Simulation summary

- cubic LiIrGa<sub>2</sub> [Fm-3m, #225]: PBEsol with the coupling to phonons, with spin-orbit coupling Sommerfeld constant γ calculated with spin-orbit interaction 6.57 mJ/(mol K²) [measured: Sommerfeld coefficient 5.52 mJ/(mol K²) (by heat capacity, on a polycrystal)]